Calculated properties

Crystal & Space group & System & Functional & Remark & Result & lab value \\
\hline
trigonal Ir₂Al₂Si & P-3m1, No. 164 & - & r²SCAN & - & nearest neighbours (Ir–Si) 2.49 Å; nearest neighbours (Ir–Al) 2.51 Å & - \\
trigonal Pt₅S₄Se₆ & P3m1, No. 156 & neutral antisite selenium on the platinum sublattice (site 2 of 5), 60-atom cell, from the pure elements & PET-MAD-S 1.6+D3(BJ) (machine-learned potential) & - & formation energy 2.23 eV & - \\
P-3m1 MgBr₂(0001) with a P2₁/m ZrTe₃(001) overlayer & - & - & r2SCAN+rVV10 & this method failed a lab check: work of separation & work of separation 0.212 J/m² & - \\
rhombohedral W₃VC₂N₂ & R-3m, No. 166 & - & AM05 & - & density of states within about 0.2 eV of the Fermi level 0.596 states/eV per atom & - \\
rhombohedral Mn₃CrS₆ & R-3, No. 148 & at 300 K & r²SCAN & - & cubic forces at classical thermal displacements percent of harmonic 21; four phonon percent of heat carrying phonons scattering 4; tunnelling percent of conductivity 13 & - \\
cubic BaGe₂Te₅ & Fd-3m, No. 227 & - & r2SCAN+rVV10 & - & density 5.10 g/cm³; energy above competing phases 78 meV/atom; cohesive energy 3.36 eV/atom & - \\
monoclinic MgMnPt₄Ga₂ & C2/m, No. 12 & - & r²SCAN & - & plasma frequency 6.29 eV; rms Fermi velocity 8.83 ×10⁵ m/s; resistivity times mean free path 11.4 ×10⁻¹⁶ Ω m²; lowest plasma frequency 4.27 eV; highest plasma frequency 7.42 eV; resistivity times mean free path along best axis 8.24 ×10⁻¹⁶ Ω m² & - \\
monoclinic Sr₂BiOsO₆ & C2/m, No. 12 & - & r²SCAN & - & energy above hull 29 meV/atom; cohesive energy 5.14 eV/atom; density 7.70 g/cm³; formation energy with spin-orbit coupling -1.986 eV/atom & - \\
NbAu5 & Cmmm & - & HSE06 & - & lowest optical phonon at the zone centre (negative if imaginary) 57.62 cm⁻¹ & - \\
orthorhombic Hg₅Se₃Te₂ & Imm2, No. 44 & - & BEEF-vdW & - & formation energy -0.06 eV/atom & - \\
monoclinic HfZr₂Ni₄P₄ & Pm, No. 6 & - & HSE06 & - & calculated band gap with spin-orbit coupling 0.00 eV & - \\
rhombohedral Y₂NS & R3m, No. 160 & - & PET-OMat-S (machine-learned potential) & - & volume 18.0 Å³/atom & - \\
monoclinic Sr₂BaPbTe₄ & P2/m, No. 10 & - & HSE06 & - & calculated band gap 2.60 eV & - \\
K2HfHF5 & Amm2 & at 4 GPa & PBEsol & - & median energy of the optical transitions 11.78 eV & - \\
orthorhombic NiSnTe & Pmn2₁, No. 31 & - & r²SCAN & - & states at Fermi level with spin-orbit coupling 0.39 per eV per atom & - \\
Ba2CuTeO6 & P-1 & at 300 K & r²SCAN & - & lattice thermal conductivity 1.4 W/(m K); isotopically pure lattice thermal conductivity 1.4 W/(m K); lattice thermal conductivity in 100 nm grains 1.3 W/(m K); lattice thermal diffusivity 0.60 mm²/s; isochoric heat capacity 2.37 MJ/(m³ K); heat capacity weighted anharmonic linewidth percent of frequency 4.2 & - \\
orthorhombic BaPtS₂ & Cmcm, No. 63 & - & r2SCAN+rVV10 & - & bulk modulus 47 GPa & - \\
triclinic hafnium titanate & P-1, No. 2 & hole carriers & r2SCAN + spin-orbit coupling & - & highest power factor over relaxation time (300 K) 16 ×10¹⁰ W/(m K² s); highest power factor over relaxation time (600 K) 39 ×10¹⁰ W/(m K² s); highest power factor over relaxation time (900 K) 50 ×10¹⁰ W/(m K² s) & - \\
tetragonal La₂AgSn₈ & P4/mmm, No. 123 & - & r²SCAN & - & interband ε2 (3 eV) 12; interband ε2 (5 eV) 5.9 & - \\
monoclinic SrIrZn₃ & C2/m, No. 12 & - & r²SCAN & - & plasma frequency 3.63 eV; rms Fermi velocity 4.44 ×10⁵ m/s; resistivity times mean free path 18.6 ×10⁻¹⁶ Ω m²; lowest plasma frequency 2.08 eV; highest plasma frequency 4.52 eV; resistivity times mean free path along best axis 13.1 ×10⁻¹⁶ Ω m² & - \\
NiAs-type AlAs & P63/mmc & - & r²SCAN & - & calculated band gap 0.00 eV & AlAs (F-43m): band gap 2.16 eV \\
monoclinic Tl₃RhO₃ & P2₁/m, No. 11 & - & r2SCAN+rVV10 & - & colour CIELAB (L*) 63; colour CIELAB (a*) 0.00; colour CIELAB (b*) -1; colour CIELAB (C*) 1 & - \\
B20 FeGe & P213 & - & PBEsol & - & bulk modulus 188 GPa & bulk modulus 130 GPa (cubic B20, 295 K, high-pressure synchrotron powder diffraction) \\
tetragonal MgZr₃Pt₂ & P4/mmm, No. 123 & - & LDA & - & density of states within about 0.2 eV of the Fermi level 0.997 states/eV per atom & - \\